DFT results

NbVO5 (Pna21)
functional: HSE06
calculated minimum direct band gap: 3.48 eV
ρ$_{calc}$: 3.26 g/cm³

Ca5Ga2As6 (Pbam), -2.4% biaxial strain in the (100) plane
functional: PBE0
calculated electronic band gap: 1.5 eV

La6MgIn (Fm-3m)
functional: r²SCAN
bulk modulus B$_{0}$: 35 GPa

monoclinic potassium hexaiodotechnetate (K$_{2}$TcI$_{6}$) (P2$_{1}$/c, monoclinic)
functional: r2SCAN+rVV10
formation enthalpy: -0.9 eV per atom

trigonal InGaN$_{2}$ (P3m1, trigonal)
functional: B3PW91
calculated smallest valence-to-conduction band gap at the same k-point: 1.676 eV
experiment: In0.5Ga0.5N (alloy, wurtzite, P63mc): band gap 1.75 eV (film, 295 K, optical absorption)

trigonal KSiBO$_{4}$ (P31c, trigonal)
functional: r²SCAN
ρ$_{calc}$: 2.89 g/cm³
energy relative to competing phases: 25 meV per atom
E$_{coh}$: 6.01 eV per atom

monoclinic YWO$_{4}$Cl (C2/m, monoclinic)
functional: r²SCAN
formation enthalpy: -2.8 eV per atom

hexagonal NaIn$_{2}$ (P6$_{3}$/mmc, hexagonal)
functional: PBEsol
V/N: 26 Å³ per atom

monoclinic HfSnSe$_{2}$Te$_{2}$ (Pm, monoclinic), two-dimensional structure, layer count 2
functional: rev-vdW-DF2
energy of cleavage: 0.3 J/m^2

orthorhombic CsP (P2$_{1}$2$_{1}$2$_{1}$, orthorhombic), temperature: 300
functional: r2SCAN+rVV10
four-phonon contribution to the total scattering rate of heat-carrying phonons at room temperature (BTE, r2SCAN): 12 %
phonon mean free path at 50% cumulative lattice thermal conductivity at room temperature (BTE, r2SCAN): 3.6 nm

tetragonal B$_{2}$NAs (P$\bar{4}$m2, tetragonal), (001) biaxial strain, ε = +2%
functional: GFN1-xTB (tight binding)
V/N: 10 Å³ per atom

trigonal zinc titanium nitride (ZnTiN$_{2}$) (P3m1, trigonal)
functional: an optimally tuned hybrid with spin-orbit coupling
calculated electronic band gap: 1.8 eV